Calculated properties

- tetragonal V5Pd4Pt (space group P4/mmm): r²SCAN ħω_p 3.96 eV, root-mean-square Fermi velocity 2.91 ×10⁵ m/s, ρ0 × λ 10.1 ×10⁻¹⁶ Ω m², ωp,min 3.92 eV, largest principal value of ωp 4.06 eV, ρ0λ along the best axis 9.78 ×10⁻¹⁶ Ω m²
- LaLuO3 (space group P2/m), 1 + 1 superlattice: TPSS theoretical band-gap energy 3.39 eV; vs experiment: LaLuO3 (Pnma): optical gap = 5.6 eV (at an unstated temperature, on a single crystal)
- tetragonal copper(I) tetrathiomolybdate (space group P-42m), S vacancy: r2SCAN+rVV10 with HSE06 band edges transition level ε(+1/0) measured from the VBM 0.45 eV, transition level ε(+1/0) measured down from the CBM 1.37 eV
- orthorhombic Y5Si2As2 (space group Cmce): r²SCAN avg. Bader vol. (Y) 16.7 Å^3, avg. Bader vol. (Si) 30.1 Å^3, avg. Bader vol. (As) 34.3 Å^3
- monoclinic ordered SiS0.5Te0.5Se (space group Cm): r2SCAN+rVV10 electron band mass 0.67 m₀
- tetragonal Ca5RhAu4 (space group P4/mmm): r²SCAN absorption cross section per particle volume (C_abs/V) for a small sphere immersed in water, 400 to 700 nm 39 μm²/μm³, absorption cross section per particle volume (C_abs/V) for a small sphere immersed in water, 700 to 1350 nm 5.2 μm²/μm³
- orthorhombic Ba2MnZrTe5 (space group Cmc21): HSE06 theoretical minimum direct band gap 0.76 eV
- a-La0.5Si0.28Al0.22O1.64: r²SCAN (remark: a learned potential made the glass) theoretical energy gap including band tails 4.417 eV
- Ta(110) on Ca-ended CaTiO3(010) (orthorhombic perovskite structure): r2SCAN+rVV10 with HSE06 band edges n-type SBH 0.18 eV
- monoclinic ordered CuAlSe0.5S0.5Te (space group C2): MACE-MPA-0+D3(BJ) (machine-learned potential) incompressibility 63 GPa
- GaTeSe2 (space group P1): r2SCAN+rVV10 VBM-referenced center of mass of the occupied Te 5p partial DOS -2.71 eV, Se 4p orbital occupancy per atom 4.4, VBM-referenced center of mass of the occupied Se 4p partial DOS -2.57 eV
- ZrMoSe3Te (space group P3m1): LDA volume 22.0 Å³ per atom